Calculated properties

crystal & space group & case & method & remark & result & experiment \\
\hline
antiperovskite Cr3GaN & Pm-3m & - & DFT (PBEsol) & - & lowest optical phonon at the zone centre (negative if imaginary) 101.3 cm⁻¹; mean linear thermal expansion coefficient at 300 K 7.104 10⁻⁶/K; mean Grüneisen parameter at 300 K 1.714; heat capacity at constant pressure at 300 K 106.80 J/(mol K); entropy at 298.15 K 117.95 J/(mol K) & - \\
ThPuS2 & R-3m & - & r2SCAN meta-GGA & - & energy above hull 16 meV/atom; cohesive energy 5.88 eV/atom; states at Fermi level 0.55 per eV per atom; unenhanced Sommerfeld coefficient 5.16 mJ/(mol K²); density 9.80 g/cm³; formation energy with spin-orbit coupling -2.072 eV/atom & - \\
amorphous Si90Zr10 oxynitride with 76% N & - & - & r2SCAN+rVV10 & a learned potential made the glass & vibrational entropy at 300 K 1.36 k_B per atom; zero-point energy 106 meV/atom & - \\
TaNb2Al & P4/mmm & - & PBEsol+DMFT & - & electronic heat capacity coefficient γ 6.564 mJ/(mol K²) & - \\
Sr6ZnAl2 & Immm & - & r2SCAN meta-GGA & - & energy above hull 81 meV/atom; cohesive energy 2.24 eV/atom; states at Fermi level 0.65 per eV per atom; unenhanced Sommerfeld coefficient 13.86 mJ/(mol K²); density 3.00 g/cm³ & - \\
BiRhTe & Pmn2_1 & - & r2SCAN meta-GGA & - & energy above hull 0.0 meV/atom; cohesive energy 3.75 eV/atom; states at Fermi level 0.22 per eV per atom; unenhanced Sommerfeld coefficient 1.56 mJ/(mol K²); density 9.93 g/cm³; formation energy with spin-orbit coupling -0.380 eV/atom & BiRhTe (pyrite type): density = 10.61 g/cm³ (298 K, X-ray density) \\
Ti5AuZn6 & Immm & - & r2SCAN meta-GGA & - & energy above hull 83 meV/atom; cohesive energy 3.21 eV/atom; states at Fermi level 0.39 per eV per atom; unenhanced Sommerfeld coefficient 10.9 mJ/(mol K²); density 7.46 g/cm³; formation energy with spin-orbit coupling -0.244 eV/atom & - \\
Au2CuSi & Imm2 & - & r2SCAN meta-GGA & - & energy above hull 55 meV/atom; cohesive energy 3.83 eV/atom; states at Fermi level 0.26 per eV per atom; unenhanced Sommerfeld coefficient 2.44 mJ/(mol K²); density 12.14 g/cm³; formation energy with spin-orbit coupling 0.004 eV/atom & - \\
thortveitite (Sc2Si2O7) & C2/m & - & r2SCAN meta-GGA & - & volume at 300 K 11.59 Å³/atom; density at 300 K 3.36 g/cm³; static bulk modulus 171 GPa; bulk modulus at 0 K 168 GPa; bulk modulus at 300 K 167 GPa; heat capacity at constant pressure at 300 K 183 J/(mol K) & volume = 11.47 Å³/atom (diffraction), density = 3.39 g/cm³ \\
Zr3Co2Rh & P4/mmm & - & r2SCAN meta-GGA & - & energy above hull 17 meV/atom; cohesive energy 5.81 eV/atom; states at Fermi level 0.62 per eV per atom; unenhanced Sommerfeld coefficient 8.76 mJ/(mol K²); density 8.08 g/cm³ & - \\
antiperovskite Ti3InN & - & - & PBEsol+DMFT & - & electronic heat capacity coefficient γ 14.780 mJ/(mol K²) & - \\
Zr3NbNi2N & Fd-3m & element: Nb & a learned potential, harmonic, at constant volume, without any electrons' part, on a structure that the potential relaxed and DFT didn't & - & harmonic heat capacity at 298 K by a learned potential 156.1 J/(mol K) & - \\
NiAu2Zn & P4/mmm & - & DFT (PBEsol) & - & lowest optical phonon at the zone centre (negative if imaginary) 70.93 cm⁻¹; mean linear thermal expansion coefficient at 300 K 14.38 10⁻⁶/K; mean Grüneisen parameter at 300 K 2.643; heat capacity at constant pressure at 300 K 100.56 J/(mol K); entropy at 298.15 K 161.64 J/(mol K) & - \\
MAX-phase Mo2GaC & - & shear strain of +4.5% between the [1-100] and [11-20] directions & PBEsol+DMFT & - & electronic heat capacity coefficient γ 6.196 mJ/(mol K²) & - \\
La4P3F & Cmmm & - & r2SCAN+rVV10 & - & energy above hull 44 meV/atom; cohesive energy 5.64 eV/atom; states at Fermi level 0.39 per eV per atom; unenhanced Sommerfeld coefficient 7.36 mJ/(mol K²); density 5.44 g/cm³ & - \\
filled skutterudite EuFe4P12 & - & - & r2SCAN, quasi-harmonic to first order, at constant pressure, with the electrons' part, if any & - & heat capacity at constant pressure at 300 K by r2SCAN 362 J/(mol K) & - \\
InPO4 & I4_1/amd & - & r2SCAN meta-GGA & - & mean linear thermal expansion coefficient at 300 K 5.804 10⁻⁶/K; thermal expansion coefficient across the c axis at 300 K 7.162 10⁻⁶/K; thermal expansion coefficient along the c axis at 300 K 3.090 10⁻⁶/K; mean Grüneisen parameter at 300 K 1.056; heat capacity at constant pressure at 300 K 100.44 J/(mol K); entropy at 298.15 K 97.08 J/(mol K) & - \\
SrRuPdSn2 & P4/nmm & - & r2SCAN meta-GGA & - & energy above hull 71 meV/atom; cohesive energy 4.24 eV/atom; states at Fermi level 0.54 per eV per atom; unenhanced Sommerfeld coefficient 6.30 mJ/(mol K²); density 7.73 g/cm³; formation energy with spin-orbit coupling -0.500 eV/atom & - \\
NdNi4Ag & F-43m & - & PBEsol+DMFT & - & electronic heat capacity coefficient γ 38.028 mJ/(mol K²) & - \\
Hf2As & Pnnm & - & r2SCAN meta-GGA & - & energy above hull 0.0 meV/atom; cohesive energy 6.10 eV/atom; states at Fermi level 0.51 per eV per atom; unenhanced Sommerfeld coefficient 3.57 mJ/(mol K²); density 12.23 g/cm³; formation energy with spin-orbit coupling -0.906 eV/atom & - \\
TiC6 & R-3m & double counting: fixed, bands: r2scan, kelvin: 600 & r2SCAN+DMFT at 600 K with a fixed double counting & - & magnetic ions' share of the states at the poorer edge of the gap by DMFT, taken as 0 if there is no gap or a wide band sets it 0.00 %; electronic heat capacity coefficient by DMFT 29.4 mJ/(mol K²) & - \\
AgCr3O8 & C2/m & - & r2SCAN+U & - & isochoric heat capacity (50 K) 41 J/(mol K); isochoric heat capacity (100 K) 98 J/(mol K); isochoric heat capacity (200 K) 175 J/(mol K); isochoric heat capacity (298 K) 217 J/(mol K); isochoric heat capacity (600 K) 270 J/(mol K); isochoric heat capacity (1000 K) 288 J/(mol K) & - \\
Na2GeO3 & Cmc2_1 & - & r2SCAN, harmonic & - & ratio of the lowest phonon gap's upper edge to its lower (1 if there is no gap) by r2SCAN 1.08; zero-point energy by r2SCAN 62.8 meV per atom; vibrational entropy at 298 K by r2SCAN 127.8 J/(mol K) & - \\
Nb4SiC2As & P-6m2 & - & r2SCAN meta-GGA & - & energy above hull 40 meV/atom; cohesive energy 6.74 eV/atom; states at Fermi level 0.30 per eV per atom; unenhanced Sommerfeld coefficient 5.68 mJ/(mol K²); density 7.31 g/cm³ & - \\
CaNbO3 & I4/mcm & - & PBEsol+DMFT & - & electronic heat capacity coefficient γ 5.755 mJ/(mol K²) & - \\
Li2RhGa & F-43m & +1.2% biaxial strain in the (001) plane & PBEsol+DMFT & - & electronic heat capacity coefficient γ 3.192 mJ/(mol K²) & - \\
ZrTaW4 & F-43m & - & r2SCAN meta-GGA & - & energy above hull 78 meV/atom; cohesive energy 7.64 eV/atom; states at Fermi level 0.42 per eV per atom; unenhanced Sommerfeld coefficient 5.94 mJ/(mol K²); density 15.62 g/cm³; formation energy with spin-orbit coupling -0.043 eV/atom & - \\
KSrHfWO6 & F-43m & - & a learned potential, harmonic, on a structure that the potential relaxed and DFT didn't & - & ratio of the lowest phonon gap's upper edge to its lower (1 if there is no gap) by a learned potential 1.3; zero-point energy by a learned potential 58.1 meV per atom; vibrational entropy at 298 K by a learned potential 229 J/(mol K) & - \\
Rb2LiSnAs2 & Ibam & - & r2SCAN+rVV10 & - & energy above hull 74 meV/atom; cohesive energy 2.69 eV/atom; states at Fermi level 0.21 per eV per atom; unenhanced Sommerfeld coefficient 3.00 mJ/(mol K²); density 4.18 g/cm³; formation energy with spin-orbit coupling -0.542 eV/atom & - \\
ZnF3 & R-3c & - & r2SCAN meta-GGA & - & energy above hull 101 meV/atom; cohesive energy 2.88 eV/atom; states at Fermi level 0.27 per eV per atom; unenhanced Sommerfeld coefficient 2.56 mJ/(mol K²); density 4.27 g/cm³ & - \\
Y2Rh3Ga9 & Cmcm & - & r2SCAN meta-GGA & - & energy above hull 0.0 meV/atom; cohesive energy 4.35 eV/atom; states at Fermi level 0.27 per eV per atom; unenhanced Sommerfeld coefficient 8.8 mJ/(mol K²); density 8.03 g/cm³ & - \\
Ti2Pd9Pt & P4/mmm & - & r2SCAN meta-GGA & - & energy above hull 48 meV/atom; cohesive energy 4.80 eV/atom; states at Fermi level 0.70 per eV per atom; unenhanced Sommerfeld coefficient 19.7 mJ/(mol K²); density 11.62 g/cm³; formation energy with spin-orbit coupling -0.471 eV/atom & - \\